First-principles data

C4H4O4 (space group Pc) was studied in HSE06, where its calculated direct band gap equals 4.58 eV and its calculated band-gap energy (incl. SOC) equals 4.33 eV.
RuRh2Ba3O9 (space group R3m) was studied in r2SCAN, where its calculated direct band gap equals 0.23 eV.
Within HSE06, cubic TiO2 (space group Fm-3m) is found to have a calculated direct band gap of 3.35 eV. As measured, TiO2 (anatase, I41/amd) has a smallest direct gap of 3.98 eV (experiment quoted from earlier work).
ZrOSe (space group P213) was studied in HSE06, where its calculated direct band gap equals 3.62 eV, its calculated band-gap energy (incl. SOC) equals 2.80 eV and its calculated minimum direct band gap with spin-orbit coupling equals 3.50 eV.
Within HSE06, Rh2Cr2AlCuS8 (space group Imm2) is found to have a calculated direct band gap of 1.69 eV.
Ga2BaSb2 (space group Pnma) was studied in HSE06, where its calculated direct band gap equals 0.51 eV. In the lab, it shows a band gap of 0.35 eV (orthorhombic, approximate).
Within HSE06, RhCaIO6 (space group P-31c) is found to have a calculated direct band gap of 3.69 eV, a calculated band-gap energy (incl. SOC) of 3.42 eV and a calculated minimum direct band gap with spin-orbit coupling of 3.66 eV.
Within HSE06, BaTe4O9 (space group C2/c) is found to have a calculated direct band gap of 4.42 eV and a calculated band-gap energy (incl. SOC) of 4.23 eV.
Within r²SCAN+U, LiPbUCl6 (space group P-31c) is found to have a calculated direct band gap of 2.04 eV and a calculated band-gap energy (incl. SOC) of 1.03 eV.
ordered CaMgGe0.5Si0.5 (space group P4mm) was studied in HSE06, where its calculated direct band gap equals 0.50 eV, its calculated band-gap energy (incl. SOC) equals 0.45 eV and its calculated minimum direct band gap with spin-orbit coupling equals 0.45 eV.
Within HSE06, NpBi2Cs2S6 (space group C2/m) is found to have a calculated direct band gap of 2.34 eV.
Within HSE06, PaDy3Tl3S8 (space group R-3m) (remark: 4f levels left out) is found to have a calculated direct band gap of 2.00 eV.